The first ionization potential of the cesium (Cs) atom is 3.89 eV. Samarium (Sm) has a first ionization potential of 5.64 eV.